First-principles data

With HSE, we obtain for Li4TiMoO6 (C2) a computed band gap E_g of 1.74 eV.
Calculations on tetragonal WPt₄Ni₃ (I4/mmm, #139) with HSE12s yield a computed band gap E_g of 0.00 eV.
With r²SCAN, we obtain for cubic LiAuPo (F4̄3m, #216) a computed band gap E_g of 0.00 eV.
Calculations on monoclinic Tl₂NpI₄Br₂ (C2/m, #12) with HSE yield a computed band gap E_g of 2.28 eV.
Calculations on CsSi (P-43n) with HSE yield a computed band gap E_g of 2.13 eV.
Calculations on rhombohedral LuSbO₃ (R3m, #160) with HSE yield a computed band gap E_g of 4.70 eV.
With HSE, we obtain for orthorhombic CaCm₂H₈ (Immm, #71) a computed band gap E_g of 0.97 eV.
With DD-RSH-CAM, we obtain for monoclinic Al₇O₂F₁₇ (C2, #5) a computed band gap E_g of 11.90 eV.
With GW (G0W0 from r2SCAN), we obtain for tetragonal Ag₅(PO₄)Te (P4/nmm, #129) a computed band gap E_g of 1.56 eV.
Calculations on monoclinic AlSb₂S₄Br (C2/m, #12) with HSE yield a computed band gap E_g of 1.95 eV.
With optB88-vdW, we obtain for orthorhombic Ba2SiO4 (Pnma) a computed band gap E_g of 4.95 eV.
Calculations on monoclinic Ba₃Si₂As₄(001) surface (C2/c, #15) (12.9 Å thick) with HISS+SOC yield a computed band gap E_g of 1.56 eV.
With r2SCAN+U, we obtain for tetragonal KTiO₂ (I4̄2d, #122) a computed band gap E_g of 1.58 eV.
Calculations on monoclinic FeNbO₄ (C2/m, #12) with HSE yield a computed band gap E_g of 3.69 eV. As measured, FeNbO4 (alloy, Pbcn) has a band gap of 2.08 eV (photoelectrochemical spectral response).
Calculations on monoclinic Na₃Sc₂PuTe₆ (C2/m, #12) with HSE yield a computed band gap E_g of 1.55 eV.
With HISS, we obtain for tetragonal NiTa₇ (P4/mmm, #123) (fixed TiTa₇ cell) a computed band gap E_g of 0.00 eV.
Calculations on monoclinic Sc₂Te₃(010) surface (P2₁/m, #11) (10.1 Å thick) with HSE12s yield a computed band gap E_g of 1.43 eV.
Calculations on monoclinic ordered Cs₀.₅Rb₀.₅I₀.₂₅Br₀.₇₅ (Cm, #8) with r²SCAN yield a computed band gap E_g of 4.32 eV.
Calculations on orthorhombic SrCu₂Si (Pmmn, #59) with HSE yield a computed band gap E_g of 0.00 eV.
Calculations on tetragonal Cs₂TlPaF₈ (I4̄m2, #119) with HSE yield a computed band gap E_g of 5.38 eV.
With HSE, we obtain for ZrSnO4 (C2/c) a computed band gap E_g of 5.18 eV.
Calculations on trigonal Li₂PaBr₆ (P3̄1m, #162) with HSE yield a computed band gap E_g of 3.31 eV.
With PBEsol+DMFT, we obtain for tetragonal TiSe₂ (P4₂/mnm, #136) a computed band gap E_g of 0.00 eV. In the lab, TiSe2 (1T, normal state (1x1x1), P-3m1) shows a band gap of 0.08 eV (300 K, ARPES).
Calculations on cubic RbVF₃ (Pm3̄m, #221) with HSE yield a computed band gap E_g of 4.15 eV.
With r²SCAN, we obtain for tetragonal Fr₂AsOF₅ (I4mm, #107) (P = 3 GPa) a computed band gap E_g of 3.96 eV.
Calculations on monoclinic ordered Hf₀.₅Zr₀.₅Se₀.₅S₂.₅ (Pm, #6) with HSE yield a computed band gap E_g of 1.77 eV.
With GGA-PBEsol, we obtain for Tl2CuSbS4 (I-42m) a computed band gap E_g of 0.00 eV.
With G0W0 from r2SCAN, plus r2SCAN's shift by spin-orbit coupling, we obtain for hexagonal K₂ReH₉ (P6̄2m, #189) (geometry optimized with r2SCAN) a computed band gap E_g of 7.81 eV.
With HSE, we obtain for a (0001) film of TaRu3 (about 9 Å thick, with Al for the outermost Ru) a computed band gap E_g of 0.00 eV.
With HSE, we obtain for Zr₃PbC₂ MAX phase a computed band gap E_g of 0.00 eV.
Calculations on monoclinic Rb₃AgF₆ (P2₁/c, #14) with HSE yield a computed band gap E_g of 3.08 eV.
Calculations on tetragonal GaCrTeO₆ (P4₂nm, #102) with r2SCAN+U yield a computed band gap E_g of 2.26 eV.